Simulation summary

| formula | space group | experiment | theory | result |
|---|---|---|---|---|
| AuZnSb | F4̄3m, No. 216 | - | r2SCAN | G 12.7 GPa; modulus of elasticity 36.3 GPa; Poisson's coefficient ν 0.43; density 9.80 g/cm^3; bulk modulus of elasticity 88.3 GPa; universal anisotropy factor A_U 0.79 |
| 6R-PbI₂ | - | PbI2 (CdI2 type, P-3m1): shear modulus 6.59 GPa (298 K, Hill average of single-crystal elastic constants, Brillouin scattering), Poisson's ratio 0.313 (298 K, Hill average from single-crystal constants, Brillouin scattering), bulk modulus 15.44 GPa (298 K, adiabatic, Hill average from single-crystal constants, Brillouin scattering); PbI2 (P-3m1): density 6.2 g/cm³ (300 K) | r2SCAN+rVV10 | G 6.5 GPa; modulus of elasticity 16.9 GPa; Poisson's coefficient ν 0.30; density 5.99 g/cm^3; bulk modulus of elasticity 14.0 GPa; universal anisotropy factor A_U 0.11 |
| Fe₅Si₃ | I4/mcm, No. 140 | Fe5Si3 (P63/mcm): Young's modulus 225 GPa (polycrystal, 273 K, flexural resonance), density 6.474 g/cm³ (X-ray), bulk modulus 172 GPa (Synchrotron XRD to 96 GPa) | r2SCAN | G 108 GPa; modulus of elasticity 273 GPa; Poisson's coefficient ν 0.26; density 6.67 g/cm^3; bulk modulus of elasticity 187 GPa; universal anisotropy factor A_U 0.36 |
| hexagonal Mn₃Ge | - | - | r2SCAN | G 61 GPa |
| Sr3Sn4Bi | I4/mcm | - | r2SCAN | G 12.7 GPa; modulus of elasticity 33.8 GPa; Poisson's coefficient ν 0.33; density 6.03 g/cm^3; bulk modulus of elasticity 33.1 GPa; universal anisotropy factor A_U 5.4 |
| ScVF₇ | Cmcm, No. 63 | - | r2SCAN+U | G 31.3 GPa; modulus of elasticity 84.4 GPa; Poisson's coefficient ν 0.35; density 3.32 g/cm^3; bulk modulus of elasticity 86.5 GPa; universal anisotropy factor A_U 5.4 |
| Sc₆CoCu | I4/mmm, No. 139 | - | r2SCAN | G 38.2 GPa; modulus of elasticity 96.4 GPa; Poisson's coefficient ν 0.26; density 3.89 g/cm^3; bulk modulus of elasticity 67.9 GPa; universal anisotropy factor A_U 0.30 |
| Mg₃CdSe₄ | P4̄3m, No. 215 | - | r2SCAN+rVV10 | G 16.4 GPa; modulus of elasticity 44.4 GPa; Poisson's coefficient ν 0.36; density 3.91 g/cm^3; bulk modulus of elasticity 51.4 GPa; universal anisotropy factor A_U 1.3 |
| TmAu₃Al₇ | R3̄c, No. 167 | - | r2SCAN | G 68.4 GPa; modulus of elasticity 171 GPa; Poisson's coefficient ν 0.25; density 8.10 g/cm^3; bulk modulus of elasticity 115 GPa; universal anisotropy factor A_U 0.22 |
| MoPt | Pmma, No. 51 | - | r2SCAN | G 149 GPa; modulus of elasticity 383 GPa |
| Cr3Si-type Mo₃Al | - | - | r2SCAN | G 130 GPa; modulus of elasticity 330 GPa |
| CaCoF₅ | C2/c, No. 15 | - | r2SCAN+U | G 31.6 GPa; modulus of elasticity 83.7 GPa; Poisson's coefficient ν 0.32; density 3.24 g/cm^3; bulk modulus of elasticity 78.5 GPa; universal anisotropy factor A_U 4.6 |
| KGdCuO₃ | C2/m, No. 12 | - | r2SCAN+U+rVV10 | G 52 GPa; modulus of elasticity 132 GPa |
| MnAg7 | Fm-3m | - | r2SCAN | G 30 GPa; modulus of elasticity 81 GPa |
| Ag₂InF₆ | P321, No. 150 | - | r2SCAN | G 12 GPa; modulus of elasticity 33 GPa |
| TaFeCoZn | F-43m | - | r2SCAN | G 94.3 GPa; modulus of elasticity 238 GPa; Poisson's coefficient ν 0.26; density 11.5 g/cm^3; bulk modulus of elasticity 168 GPa; universal anisotropy factor A_U 0.60 |
| CeFeSi₂ | P1̄, No. 2 | - | r2SCAN | G 76.0 GPa; modulus of elasticity 178 GPa; Poisson's coefficient ν 0.17; density 6.12 g/cm^3; bulk modulus of elasticity 89.1 GPa; universal anisotropy factor A_U 0.20 |
| RuRh7 | Fm-3m | - | r2SCAN | G 170 GPa; modulus of elasticity 426 GPa; Poisson's coefficient ν 0.25; density 12.5 g/cm^3; bulk modulus of elasticity 290 GPa; universal anisotropy factor A_U 0.29 |
| FeSiB | Cmcm | - | r2SCAN | G 89 GPa; modulus of elasticity 225 GPa |
| MgTi3N4 | Cmmm | - | r2SCAN | G 200 GPa; modulus of elasticity 478 GPa; Poisson's coefficient ν 0.19; density 4.87 g/cm^3; bulk modulus of elasticity 261 GPa; universal anisotropy factor A_U 0.00 |
| Ba3ZnRuIrO9 | P-3m1 | - | r2SCAN | G 49.4 GPa; modulus of elasticity 130 GPa; Poisson's coefficient ν 0.32; density 7.37 g/cm^3; bulk modulus of elasticity 119 GPa; universal anisotropy factor A_U 0.32 |
| BaCa₂VF₈ | P2/m, No. 10 | - | r2SCAN+U | G 26.6 GPa; modulus of elasticity 70.5 GPa; Poisson's coefficient ν 0.33; density 3.99 g/cm^3; bulk modulus of elasticity 62.4 GPa; universal anisotropy factor A_U 1.5 |
| C₈H₈Cl₂CoN₄ | I4₁22, No. 98 | - | r2SCAN+rVV10 | G 11.8 GPa; modulus of elasticity 30.0 GPa; Poisson's coefficient ν 0.27; density 1.84 g/cm^3; bulk modulus of elasticity 18.3 GPa; universal anisotropy factor A_U 0.84 |
| La₂IrAgC | P4/mmm, No. 123 | - | r2SCAN | G 43.8 GPa; modulus of elasticity 115 GPa; Poisson's coefficient ν 0.31; density 8.71 g/cm^3; bulk modulus of elasticity 95.5 GPa; universal anisotropy factor A_U 2.8 |
| LaSiBi | Cmcm, No. 63 | - | r2SCAN+rVV10 | G 17.7 GPa; modulus of elasticity 46.6 GPa; Poisson's coefficient ν 0.31; density 7.49 g/cm^3; bulk modulus of elasticity 40.9 GPa; universal anisotropy factor A_U 5.0 |
| Hf₂AlGe | P2₁/m, No. 11 | - | r2SCAN | G 72.6 GPa; modulus of elasticity 184 GPa; Poisson's coefficient ν 0.27; density 10.3 g/cm^3; bulk modulus of elasticity 132 GPa; universal anisotropy factor A_U 1.0 |
| Na₂TaNbO₆ | R3, No. 146 | - | r2SCAN | G 44 GPa; modulus of elasticity 114 GPa |
| Nb₅Cu | P4/mmm, No. 123 | - | r2SCAN | G 35 GPa; modulus of elasticity 99 GPa |
| MgFeGe | P4/nmm | - | r2SCAN | G 46.3 GPa; modulus of elasticity 118 GPa; Poisson's coefficient ν 0.27; density 5.28 g/cm^3; bulk modulus of elasticity 87.0 GPa; universal anisotropy factor A_U 0.72 |
| Zr₄InAsN₂ | P6̄m2, No. 187 | - | r2SCAN | G 92.9 GPa; modulus of elasticity 232 GPa; Poisson's coefficient ν 0.25; density 7.23 g/cm^3; bulk modulus of elasticity 153 GPa; universal anisotropy factor A_U 0.08 |
| Mg2TaNi3Sb3 | Cc | - | r2SCAN | G 72.0 GPa; modulus of elasticity 178 GPa; Poisson's coefficient ν 0.24; density 7.90 g/cm^3; bulk modulus of elasticity 112 GPa; universal anisotropy factor A_U 0.00 |
| Fe4RhPt | Cmmm | - | r2SCAN | G 79.0 GPa; modulus of elasticity 210 GPa; Poisson's coefficient ν 0.33; density 11.1 g/cm^3; bulk modulus of elasticity 200 GPa; universal anisotropy factor A_U 0.83 |